## cubic ScCo2Sn [Pm-3m, No. 221]
PBEsol+DMFT results
γel: 16.988 mJ/(mol K²)

## tetragonal ZrWCoSi2 [I-4m2, No. 119], -1.5% biaxial strain in the (001) plane
PBEsol+DMFT results
γel: 24.135 mJ/(mol K²)

## In2CrF4 [P2/m]
r2SCAN+U+rVV10 results
convex hull distance ΔE_hull: 155 meV/atom
DOS at the Fermi level: 0.12 per eV per atom
bare electronic specific heat coefficient γ: 2.03 mJ/(mol K²)
volumetric mass density: 5.20 g/cm^3

## cubic EuPt2 [Fd-3m, No. 227]
r²SCAN results
convex hull distance ΔE_hull: 0.0 meV/atom
E_coh: 5.57 eV atom⁻¹
DOS at the Fermi level: 1.00 per eV per atom
bare electronic specific heat coefficient γ: 7.08 mJ/(mol K²)
volumetric mass density: 15.51 g/cm^3
formation energy per atom including spin-orbit coupling: -1.042 eV atom⁻¹

## tetragonal Sr2YMg [P4mm, No. 99]
r²SCAN results
convex hull distance ΔE_hull: 95 meV/atom
E_coh: 2.32 eV atom⁻¹
DOS at the Fermi level: 0.87 per eV per atom
bare electronic specific heat coefficient γ: 8.16 mJ/(mol K²)
volumetric mass density: 2.95 g/cm^3

## CaAgIn2 [Cmcm]
r²SCAN results
convex hull distance ΔE_hull: 5 meV/atom
E_coh: 2.88 eV atom⁻¹
DOS at the Fermi level: 0.26 per eV per atom
bare electronic specific heat coefficient γ: 2.48 mJ/(mol K²)
volumetric mass density: 6.51 g/cm^3

## rhombohedral Y6IrO12 [R-3, No. 148]
r²SCAN results
constant-volume heat capacity (Cv, 50 K): 51 J/(mol K)
constant-volume heat capacity (Cv, 100 K): 152 J/(mol K)
constant-volume heat capacity (Cv, 200 K): 300 J/(mol K)
constant-volume heat capacity (Cv, 298 K): 374 J/(mol K)
constant-volume heat capacity (Cv, 600 K): 445 J/(mol K)
constant-volume heat capacity (Cv, 1000 K): 464 J/(mol K)

## tetragonal ordered Mg0.875Cd0.0625Zn0.0625O [P4/mmm, No. 123]
r²SCAN results
lattice vibrational entropy at 50 K: 0.6 J/(mol K)
lattice vibrational entropy at 100 K: 4.0 J/(mol K)
lattice vibrational entropy at 200 K: 17.2 J/(mol K)
lattice vibrational entropy at 298 K: 30.6 J/(mol K)
lattice vibrational entropy at 600 K: 60.6 J/(mol K)
lattice vibrational entropy at 1000 K: 85.0 J/(mol K)

## hexagonal YCoGe [P-62m, No. 189]
PBEsol+DMFT at 600 K with a fixed double counting results
DMFT magnetic-ion character of the band-edge states (lesser of the two edge values, 0 if there is no gap or a broad band defines it): 0.00 %
electronic heat capacity coefficient by DMFT: 9.6 mJ/(mol K²)
experiment: YCoGe (Pnma): Sommerfeld coefficient = 6.6 mJ/(mol K²) (below 10 K, from the specific heat, on a single crystal)

## monoclinic PdAu3Sn4 [P2/c, No. 13]
r²SCAN results
convex hull distance ΔE_hull: 76 meV/atom
E_coh: 3.58 eV atom⁻¹
DOS at the Fermi level: 0.39 per eV per atom
bare electronic specific heat coefficient γ: 7.44 mJ/(mol K²)
volumetric mass density: 11.2 g/cm^3
formation energy per atom including spin-orbit coupling: -0.152 eV atom⁻¹

## hexagonal TaCoNi4 [P6/mmm, No. 191]
r²SCAN results
convex hull distance ΔE_hull: 139 meV/atom
E_coh: 5.31 eV atom⁻¹
DOS at the Fermi level: 0.51 per eV per atom
bare electronic specific heat coefficient γ: 7.20 mJ/(mol K²)
volumetric mass density: 11.41 g/cm^3
formation energy per atom including spin-orbit coupling: -0.099 eV atom⁻¹

## tetragonal Sr2LaMn2O7 [I4mm, No. 107]
r2SCAN+U results
convex hull distance ΔE_hull: 21 meV/atom
DOS at the Fermi level: 0.08 per eV per atom
bare electronic specific heat coefficient γ: 2.2 mJ/(mol K²)
volumetric mass density: 5.92 g/cm^3

## monoclinic chromium sesquisulfide (Cr2S3) [P2_1/m, No. 11]
r²SCAN results
constant-volume heat capacity (Cv, 50 K): 14.0 J/(mol K)
constant-volume heat capacity (Cv, 100 K): 50.0 J/(mol K)
constant-volume heat capacity (Cv, 200 K): 94.0 J/(mol K)
constant-volume heat capacity (Cv, 298 K): 109.0 J/(mol K)
constant-volume heat capacity (Cv, 600 K): 120.5 J/(mol K)
constant-volume heat capacity (Cv, 1000 K): 123.0 J/(mol K)

## hexagonal CoNi7 [P-6m2, No. 187]
r²SCAN results
lattice vibrational entropy at 50 K: 11.2 J/(mol K)
lattice vibrational entropy at 100 K: 58.4 J/(mol K)
lattice vibrational entropy at 200 K: 156.8 J/(mol K)
lattice vibrational entropy at 298 K: 227.2 J/(mol K)
lattice vibrational entropy at 600 K: 360.8 J/(mol K)
lattice vibrational entropy at 1000 K: 461.6 J/(mol K)

## V2Ni3Ga [Cmmm]
r²SCAN results
convex hull distance ΔE_hull: 69 meV/atom
E_coh: 4.57 eV atom⁻¹
DOS at the Fermi level: 0.62 per eV per atom
bare electronic specific heat coefficient γ: 8.82 mJ/(mol K²)
volumetric mass density: 7.95 g/cm^3

## tetragonal VPt [P4/mmm, No. 123], -1% uniaxial strain along [001]
PBEsol+DMFT results
γel: 4.534 mJ/(mol K²)